Simulation summary

According to hybrid DFT (HSE06), NaHS (Cmcm) has a computed band gap of 4.21 eV.

According to DFT (r2SCAN), tetragonal PdCu3 (#139) has a states at the Fermi level of 0.31 per eV per atom.

At the hybrid DFT (HSE06) level, orthorhombic Hg2Zn3S5 (#44) shows a formation energy of -0.67 eV per atom.

At the DFT (r2SCAN) level, Hf5TaFe6 (Cmmm) shows a density of 12.80 g/cm³, an energy above competing phases of 73 meV/atom, a cohesive energy of 5.77 eV/atom and a states at Fermi level of 0.34 per eV per atom.

According to DFT (r2SCAN), hexagonal BaAg6Sn4 (#187) has a field gradient Vzz (Ba) of -2.20 ×10²¹ V/m², a field gradient's asymmetry (Ba) of 0.00, a quadrupole coupling size (Ba) of 12.6 MHz and a highest NQR line (Ba) of 6.29 MHz.

At the DFT (r2SCAN) level, the (01-12) surface of rhombohedral cadmium cyanamide (#166) (top layer N, then CdC) shows a filled surface states above valence top of 0.25 eV, an empty surface states below conduction bottom of 0.40 eV and a tensile surface stress averaged over directions of 0.5 N/m.

According to vdW-DF2, rock-salt manganese(II) oxide has a spin moment of Mn of 4.10 μB. In the lab, MnO (Fm-3m) shows an ordered moment of 5 μB (for Mn, neutron diffraction).

According to r²SCAN+rVV10, tetragonal Cs2SrH4 (#139) has an electron density of states mass of 2.9 m_e, an effective density of conduction states at 300 K of 1.2e+20 per cm³, a distance to the next conduction band of 0.87 eV, a hole mass of 1.6 m_e, a hole density of states mass of 3.8 m_e and an effective density of valence states at 300 K of 1.9e+20 per cm³.

At the DFT (r2SCAN) level, defect chalcopyrite cadmium thiogallate (#82) shows an electron effective mass of 0.25 electron masses. Measurements on CdGa2S4 (I-4) find an electron mass of 0.19 m_e (single crystal, in the basal plane, 10 K, analysis of measured exciton spectra).

According to rSCAN, KNaMnH6 (F-43m) (remark: doubtful) has a hole mass (harmonic mean over directions) of 1.893 m_e.

At the r²SCAN+rVV10 level, tetragonal Y5SnTe4 (#87) shows an elastic constant (C16) of 23.8 GPa.

At the rev-vdW-DF2 level, CO2 (Pa-3) (remark: doubtful) shows a hole mass (harmonic mean over directions) of 4.569 m_e.